1. TiNbZn6 in P4/mmm: r²SCAN Ti 3d partial density of states at the Fermi level per eV per Ti atom 1.30, Nb 4d partial density of states at the Fermi level per eV per Nb atom 1.04, Zn 3d partial density of states at the Fermi level per eV per Zn atom 0.012
2. stannite-type Cu2ZnSiTe4: an optimally tuned hybrid (PBE-based) tuned percentage of short-range HF exchange 30.6 %, quadratic spread of the Wannier function used to tune the functional 3.18 Å²
3. Ca2Ir3GaGe4 in P-4m2: r²SCAN ρ × λ (worst axis) 33.3 ×10⁻¹⁶ Ω m²
4. cubic La2O3 in Ia-3, Ca on La's site, site 24d at 0.28 0 0.25: r²SCAN with HSE06 band edges (remark: further charges may be stable) (-/+) CTL above the VBM 0.88 eV, (-/+) CTL below the CBM 4.04 eV
5. P63/mmc MnSb(10-10) on Fm-3m NaBr(100), fit 2: r²SCAN+rVV10 with HSE06 band edges (remark: this method failed a lab check: a barrier's change between two metals on one substrate) Φ_Bn 2.94 eV, Φ_Bp 2.40 eV
6. Ba1 Fe4 O7 in P6_3/m, temp. 300 K: r²SCAN+U median phonon MFP for thermal transport 37 nm, median phonon group velocity (heat-carrying modes) 3.0 km s⁻¹, median phonon lifetime (heat-carrying modes) 13 ps
7. C6H14Cl5MoN2O2 in P-1: r²SCAN+rVV10 theoretical lowest direct bandgap 1.79 eV
8. TiAl in contact with CdTe(110): r²SCAN with HSE06 band edges (remark: this method failed a lab check: a barrier's change between two contacts on one III–V crystal; this method failed a lab check: a barrier's change between two nitrides or other such compounds on Si or Ge) Φ_Bn -0.03 eV, Φ_Bp 1.27 eV
9. Ag3 Br8 Mg1 Na3 in R-3m: r²SCAN+rVV10 enthalpy of formation -1.2 eV/atom
10. BaLaAu10 in Pmmm: r²SCAN average Bader volume of Ba 25.2 Å³, average Bader volume of La 22.5 Å³, average Bader volume of Au 21.2 Å³
11. Bi1 N1 Te2 Th1 in P4/nmm: r²SCAN+rVV10 effective mass of conduction electrons within the a–b plane 0.12 m_0, electron mass parallel to the c-axis 13 m_0
12. Cu1 Np1 Pb2 S5 in Cmc2_1: r²SCAN shifted to the HSE06 gap refractive index in the long-wavelength limit 3.44, electronic part of the relative permittivity (ε_el) 11.8, optical constant n at 589 nm 2.99, birefringence in the long-wavelength limit 0.510, refractive-index anisotropy at 589 nm 0.264, energy at which direct absorption first reaches 1 per micrometre 0.86 eV
13. Cd1 Mg2 Se2 Te1 in Cmc2_1: r²SCAN+rVV10 (remark: without LO-TO splitting) ω_max(Γ) 295 cm⁻¹
14. Ba2AlNbO6 in Fm-3m: r²SCAN shear modulus of elasticity 105 GPa, tensile modulus 262 GPa, Poisson's ratio σ 0.25, crystallographic density D_x 6.42 g/cm^3, hydrostatic bulk modulus 175 GPa, A_U 0.55
15. Y2C(0001) [R-3m] covered by FeNi(100) [P4/mmm]: r²SCAN+rVV10 interfacial work of separation 3.35 J m⁻², shortest nearest-neighbor distance across the interface 2.57 Å, contact potential difference (CPD) 0.41 eV
16. RbTlMgCl4 in P21/m: r²SCAN+rVV10 distance to the convex hull 55 meV atom⁻¹, cohesive energy 3.40 eV/atom, crystallographic density D_x 3.67 g/cm^3, formation energy E_f calculated with spin–orbit coupling (SOC) -1.914 eV/atom
17. B12 La1 Sr1 in P4/mmm: r²SCAN free-carrier plasma energy without interband screening 4.07 eV, smallest principal Drude plasma energy ħω_p 3.59 eV, energy of the lowest plasmon mode 1.44 eV, width of the transparency window above the plasmon 0.66 eV, percentage of solar radiation absorbed by an opaque slab 59 %, T_lum (film thickness 10 nm) 69 %
18. At2 H1 Np1 in R3m: r²SCAN+rVV10 average electron effective mass 3.60 m_0
19. Ba1 Ni1 O2 in Cmcm: r²SCAN distance to the convex hull 0.0 meV atom⁻¹, cohesive energy 5.16 eV/atom, crystallographic density D_x 6.04 g/cm^3
20. K2Sc2HfSe6 in C2/m: r²SCAN with spin–orbit coupling r2SCAN E_g w/ SOC 1.35 eV
21. Mo6 O24 Rb8 Th1 in C2/c: r²SCAN per-atom electron population of the occupied Mo(4d) states 3.5, Mo 4d-band center vs. VBM (occupied states) -3.17 eV, per-atom electron population of the occupied O(2p) states 4.8, O 2p-band center vs. VBM (occupied states) -1.50 eV
22. Al1 O8 Te2 V1 in P2_1/c: RPBE (remark: it relaxed far from the starting structure) enthalpy of formation -1.7 eV/atom
23. Hg1 Te2 Zn1 in P-4m2, (001) slab, terminated by a half layer of Hg over Te, from the bulk band edges: HSE surface ionisation energy 5.1 eV
24. Bi12GeO20 in I23: DFT-LDA enthalpy of formation -1.5 eV/atom
25. C4H3BrO4 in P-1: r²SCAN+rVV10 average electron effective mass 7.50 m_0
26. Bi1 Cl1 Te1 in P6_3mc, at the r2SCAN+rVV10 geometry: DD-RSH-CAM with spin-orbit coupling theoretical lowest direct bandgap 1.06 eV; vs measured: band gap = 0.7 eV (polar hexagonal layered, optical spectroscopy)
27. double perovskite Ba2ScTaO6, Zr replacing Sc, optimal growth conditions for forming the defect: r²SCAN with HSE06 band edges (remark: further charges may be stable) charge-state +1 formation energy (E_F at the VB maximum) -4.24 eV, charge-state 0 formation energy (E_F at the VB maximum) 0.41 eV
28. N1 O2 Sc1 Zr1 in I2_12_12_1: r²SCAN average electron effective mass 0.61 m_0
29. Cs1 F6 Os1 in R-3m, at the lattice parameters of FrOsF6: GGA-PBEsol (remark: without LO-TO splitting) ω_max(Γ) 661 cm⁻¹
30. C2H6Cd in P2_1/c: r²SCAN+D3(BJ) volume 10 Å³/atom; vs measured: volume = 11.16 Å³/atom (150 K, diffraction)
31. Y2AuCu in Fm-3m: GGA-PBEsol volume 21 Å³/atom
32. Lu1 O1 P1 Zn1 in R-3m, at the lattice parameters of LaZnPO: GGA-PBEsol lowest Γ-point phonon frequency excluding acoustic modes (imaginary reported as negative) 55.07 cm⁻¹